BiSbTe3 [P2/m, No. 10], Ti_Bi / r²SCAN+rVV10 with HSE06 band edges / unpaired-spin count for q = +1: 0.00 / unpaired-spin count for q = 0: 1
ZnCo4Mn [C2/m, No. 12] / r²SCAN / V_zz at the Mn nucleus: 1.86 ×10²¹ V/m² / asymmetry parameter η of the Mn EFG tensor: 0.36 / Mn quadrupolar coupling magnitude: 14.9 MHz / position of the highest-frequency peak in the manganese NQR spectrum: 4.36 MHz / V_zz at the Zn nucleus: 2.17 ×10²¹ V/m² / asymmetry parameter η of the Zn EFG tensor: 0.05
Sb2TeS5 [Cmcm], electrons / HSE06 with spin–orbit coupling / Seebeck coefficient at 300 K and a carrier concentration of 1e+18 cm⁻³: -456 μV K⁻¹ / Seebeck coefficient at 300 K and a carrier concentration of 1e+19 cm⁻³: -261 μV K⁻¹ / Seebeck coefficient at 300 K and a carrier concentration of 1e+20 cm⁻³: -85 μV K⁻¹ / Seebeck coefficient at 300 K and a carrier concentration of 1e+21 cm⁻³: -6 μV K⁻¹
Ir3MgP2 [C2/m, No. 12] / r²SCAN / volume per atom: 15.1 Å3/atom
CrFe3Zn2O8 [R-3m, No. 166] / r²SCAN+U and HSE06 / highest polar longitudinal optical phonon frequency: 661 1/cm
MnZr5Sb3 [P-62m, No. 189], pair of Mn_Sb and Sb_Mn antisite defects, charge: 0 / r²SCAN / E_f (close antisite pair): 0.23 eV
MoHf2N3 [Immm, No. 71] / GGA-PBEsol / wavenumber of the lowest-lying optical phonon at the Brillouin zone centre (negative if imaginary): -65.92 1/cm
pyrite-type silica / DFT-LDA / theoretical min. direct gap: 4.716 eV [experiment: SiO2 (P42/mnm): optical gap = 8.75 eV (single crystal, 290 K, optical absorption threshold)]
MnRh5Zn2 [I4/mmm] / r²SCAN / formation enthalpy: -0.29 eV/atom
Al3In3PAs5 [Pm, No. 6], Si_Al (next to 3 As and 1 P), 1 of 6 replaced / HSE (remark: doubtful) / theoretical largest E_g near the Fermi energy: 0.377 eV / total spin moment m_s of the cell: 0.500 Bohr magnetons / maximum atom-resolved spin moment: 0.059 Bohr magnetons
BaLaCuTeSe2 [Cmcm] / r²SCAN+rVV10 / V_zz at the Te nucleus: -13.9 ×10²¹ V/m² / asymmetry parameter η of the Te EFG tensor: 0.65 / V_zz at the Se nucleus: 11.2 ×10²¹ V/m² / asymmetry parameter η of the Se EFG tensor: 0.04
EuCaBr4 [P2/m, No. 10] / r²SCAN+rVV10 / NN Ca–Br separation: 2.90 angstrom / NN Eu–Br separation: 3.00 angstrom
AgTa2F12 [P-1, No. 2], 2D slab, 1-layer / rVV10 / cleaving energy: 0.25 J m⁻²
Ga2In2S3Se [R3m, No. 160] / HSE06+D3(BJ) / theoretical min. direct gap: 1.757 eV / harmonic mean of the directional hole effective masses: 0.367 m₀
BiLaF6 [Amm2, No. 38] / HSE / theoretical direct gap E_g^dir: 6.69 eV / theoretical E_g (with SOC): 5.56 eV / theoretical spin-orbit-corrected direct band-gap energy: 5.59 eV
Ag4CuAuTa2Te8 [I-4m2] / PET-OMat-S (machine-learned potential) / single-crystal elastic constant C44: 10.81 GPa / Poisson's ratio (Hill): 0.314
Rh2CeAs2 [P4/nmm, No. 129] / r²SCAN / NN Rh–As separation: 2.43 angstrom / NN Ce–As separation: 3.22 angstrom
Au5Pt [Cmmm, No. 65], -3.6% (100) biaxial strain / SevenNet-l3i5 (machine-learned potential) / volume per atom: 17.4 Å3/atom
orthorhombic bismuth selenide [Pnma, No. 62], V_Bi, growth environment most conducive to this defect, lattice site 4c (0.01, 0.25, 0.17) / r²SCAN+rVV10 with HSE06 band edges / formation energy ΔE_f with the Fermi level at the center of the bandgap: 1.04 eV
MnMo2Ti [F-43m, No. 216] / GGA-PBEsol (remark: without LO-TO splitting) / maximum zone-center phonon frequency (no LO-TO splitting): 293 1/cm
PdNdKO3 [C2/m, No. 12] / r²SCAN / shear modulus G: 46.4 GPa / modulus of elasticity: 117 GPa / Poisson coefficient: 0.26 / ρ: 5.99 g/cm^3 / bulk modulus of elasticity: 70.6 GPa / universal anisotropic index: 1.9
beta-germanium disulfide / DFT-LDA / formation enthalpy: -0.32 eV/atom [experiment: formation enthalpy = -125 kJ/mol (at 298 K, by fluorine bomb calorimetry)]
PbMgRbCs [Ama2, No. 40] / r²SCAN / conduction-band effective mass: 0.14 m₀
Hf2GeP [P63/mmc] / r²SCAN / shear modulus G: 74.2 GPa / modulus of elasticity: 188 GPa / Poisson coefficient: 0.27 / ρ: 10 g/cm^3 / bulk modulus of elasticity: 132 GPa / universal anisotropic index: 0.92
RuGd2LiO6 [P2_1/c, No. 14] / r²SCAN / m_e* along b: 1.9 m₀ / electron effective mass m* along a direction tilted 22° from the reciprocal axis a*: 4.7 m₀
ordered BaTe0.75Se0.25 [Cmmm, No. 65], n-type carriers / HSE06 with spin–orbit coupling / Seebeck coefficient at 300 K and a carrier concentration of 1e+18 cm⁻³: -487 μV K⁻¹ / Seebeck coefficient at 300 K and a carrier concentration of 1e+19 cm⁻³: -291 μV K⁻¹ / Seebeck coefficient at 300 K and a carrier concentration of 1e+20 cm⁻³: -119 μV K⁻¹ / Seebeck coefficient at 300 K and a carrier concentration of 1e+21 cm⁻³: -31 μV K⁻¹
SbAsTeSe2 [R3m], Sb vacancy / r²SCAN+rVV10 with HSE06 band edges / (0/-1) acceptor level above the valence band: 0.00 eV / (0/-1) acceptor level below the conduction band: 0.48 eV / (-1/-2) double acceptor level above the valence band: 0.00 eV / (-1/-2) double acceptor level below the conduction band: 0.48 eV / (-2/-3) triple acceptor level above the valence band: 0.01 eV / (-2/-3) triple acceptor level below the conduction band: 0.47 eV
C16H36I8N4O4Pb3 [P-1, No. 2] / r²SCAN+rVV10 / density-of-states mass m_d* for holes: 3.6 m₀ / N_v at 300 K: 1.7e+20 cm⁻³ / energy spacing of the two uppermost valence bands: 0.04 eV
RuMgTeO6 [P4_2nm, No. 102] / r²SCAN / V_zz at the Mg nucleus: 0.65 ×10²¹ V/m² / asymmetry parameter η of the Mg EFG tensor: 0.23 / Mg quadrupolar coupling magnitude: 3.11 MHz / position of the highest-frequency peak in the magnesium NQR spectrum: 0.922 MHz / V_zz at the Ru nucleus: 18.0 ×10²¹ V/m² / asymmetry parameter η of the Ru EFG tensor: 0.09
WCoYNaO6 [P2_1, No. 4] / r²SCAN+U / m_e* along b: 4.5 m₀ / m_e* at 4° from a: 12 m₀
BiSr4SbO [Cmcm, No. 63] / r²SCAN+rVV10 shifted to the HSE06 gap / theoretical absorption onset relative to the band gap: 0.19 eV / photon energy hν at the 10 per micron onset of direct absorption: 2.29 eV / direct absorption coefficient at 589 nm: 6.5 per μm / ideal solar cell efficiency for a 0.5 μm thick absorber with direct absorption only: 25.3 %
Ni2Ag2AsP [P4mm, No. 99] / AM05 / density of states N(E) averaged over approximately E_F ± 0.2 eV: 0.704 states/eV per atom